Calculated properties

According to r²SCAN+rVV10, Sr₂SiSe₂S₂ (#11) has a constant-volume heat capacity (Cv, 50 K) of 60.9 J/(mol K), a constant-volume heat capacity (Cv, 100 K) of 107.8 J/(mol K), a constant-volume heat capacity (Cv, 200 K) of 144.9 J/(mol K), a constant-volume heat capacity (Cv, 298 K) of 158.9 J/(mol K), a constant-volume heat capacity (Cv, 600 K) of 170.1 J/(mol K) and a constant-volume heat capacity (Cv, 1000 K) of 172.9 J/(mol K).

At the r²SCAN+U level, Ni₉O₁₀ (#2) shows a constant-volume heat capacity (Cv, 50 K) of 28 J/(mol K), a constant-volume heat capacity (Cv, 100 K) of 127 J/(mol K), a constant-volume heat capacity (Cv, 200 K) of 294 J/(mol K), a constant-volume heat capacity (Cv, 298 K) of 372 J/(mol K), a constant-volume heat capacity (Cv, 600 K) of 445 J/(mol K) and a constant-volume heat capacity (Cv, 1000 K) of 464 J/(mol K).

At the r²SCAN level, Rh2Al9 (P21/c) shows a constant-volume heat capacity (Cv, 50 K) of 40 J/(mol K), a constant-volume heat capacity (Cv, 100 K) of 126 J/(mol K), a constant-volume heat capacity (Cv, 200 K) of 216 J/(mol K), a constant-volume heat capacity (Cv, 298 K) of 244 J/(mol K), a constant-volume heat capacity (Cv, 600 K) of 266 J/(mol K) and a constant-volume heat capacity (Cv, 1000 K) of 272 J/(mol K).

At the r²SCAN level, NdTaO4 (C2/c) shows a constant-volume heat capacity (Cv, 50 K) of 20.4 J/(mol K), a constant-volume heat capacity (Cv, 100 K) of 51.6 J/(mol K), a constant-volume heat capacity (Cv, 200 K) of 92.4 J/(mol K), a constant-volume heat capacity (Cv, 298 K) of 114.6 J/(mol K), a constant-volume heat capacity (Cv, 600 K) of 138.6 J/(mol K) and a constant-volume heat capacity (Cv, 1000 K) of 145.2 J/(mol K). As measured, NdTaO4 (C2/c) has a heat capacity of 121.4 J/(mol K) (powder, 298.15 K, adiabatic calorimetry).

At the r²SCAN+U level, Ba₃Nb₂VO₉ (#164) shows a constant-volume heat capacity (Cv, 50 K) of 54 J/(mol K), a constant-volume heat capacity (Cv, 100 K) of 138 J/(mol K), a constant-volume heat capacity (Cv, 200 K) of 250 J/(mol K), a constant-volume heat capacity (Cv, 298 K) of 303 J/(mol K), a constant-volume heat capacity (Cv, 600 K) of 352 J/(mol K) and a constant-volume heat capacity (Cv, 1000 K) of 366 J/(mol K).

At the r²SCAN level, Ti₂FeNiSb₂ (#160) shows a constant-volume heat capacity (Cv, 50 K) of 24.6 J/(mol K), a constant-volume heat capacity (Cv, 100 K) of 76.2 J/(mol K), a constant-volume heat capacity (Cv, 200 K) of 123.0 J/(mol K), a constant-volume heat capacity (Cv, 298 K) of 136.8 J/(mol K), a constant-volume heat capacity (Cv, 600 K) of 146.4 J/(mol K) and a constant-volume heat capacity (Cv, 1000 K) of 148.2 J/(mol K).

According to r²SCAN, V₃Fe (#223) has a constant-volume heat capacity (Cv, 50 K) of 10.4 J/(mol K), a constant-volume heat capacity (Cv, 100 K) of 45.2 J/(mol K), a constant-volume heat capacity (Cv, 200 K) of 79.6 J/(mol K), a constant-volume heat capacity (Cv, 298 K) of 90.0 J/(mol K), a constant-volume heat capacity (Cv, 600 K) of 97.2 J/(mol K) and a constant-volume heat capacity (Cv, 1000 K) of 98.8 J/(mol K).

At the r²SCAN+rVV10 level, Cd(H₂PO₄)₂·2H₂O (#14) shows a constant-volume heat capacity (Cv, 50 K) of 55 J/(mol K), a constant-volume heat capacity (Cv, 100 K) of 111 J/(mol K), a constant-volume heat capacity (Cv, 200 K) of 195 J/(mol K), a constant-volume heat capacity (Cv, 298 K) of 256 J/(mol K), a constant-volume heat capacity (Cv, 600 K) of 370 J/(mol K) and a constant-volume heat capacity (Cv, 1000 K) of 435 J/(mol K).

At the r²SCAN level, CuSeO4 (Pnma) shows a constant-volume heat capacity (Cv, 50 K) of 21.0 J/(mol K), a constant-volume heat capacity (Cv, 100 K) of 51.0 J/(mol K), a constant-volume heat capacity (Cv, 200 K) of 88.8 J/(mol K), a constant-volume heat capacity (Cv, 298 K) of 110.4 J/(mol K), a constant-volume heat capacity (Cv, 600 K) of 135.6 J/(mol K) and a constant-volume heat capacity (Cv, 1000 K) of 144.0 J/(mol K).

According to r²SCAN, LiMnSb (#129) has a constant-volume heat capacity (Cv, 50 K) of 21.3 J/(mol K), a constant-volume heat capacity (Cv, 100 K) of 45.0 J/(mol K), a constant-volume heat capacity (Cv, 200 K) of 64.2 J/(mol K), a constant-volume heat capacity (Cv, 298 K) of 69.6 J/(mol K), a constant-volume heat capacity (Cv, 600 K) of 73.5 J/(mol K) and a constant-volume heat capacity (Cv, 1000 K) of 74.4 J/(mol K).

At the r²SCAN level, Mg3BeAl8O16 (P63mc) shows a constant-volume heat capacity (Cv, 50 K) of 11 J/(mol K), a constant-volume heat capacity (Cv, 100 K) of 84 J/(mol K), a constant-volume heat capacity (Cv, 200 K) of 300 J/(mol K), a constant-volume heat capacity (Cv, 298 K) of 448 J/(mol K), a constant-volume heat capacity (Cv, 600 K) of 616 J/(mol K) and a constant-volume heat capacity (Cv, 1000 K) of 666 J/(mol K).

At the r²SCAN level, Rb₂Hf₃OF₁₂ (#166) shows a constant-volume heat capacity (Cv, 50 K) of 83 J/(mol K), a constant-volume heat capacity (Cv, 100 K) of 189 J/(mol K), a constant-volume heat capacity (Cv, 200 K) of 320 J/(mol K), a constant-volume heat capacity (Cv, 298 K) of 378 J/(mol K), a constant-volume heat capacity (Cv, 600 K) of 428 J/(mol K) and a constant-volume heat capacity (Cv, 1000 K) of 441 J/(mol K).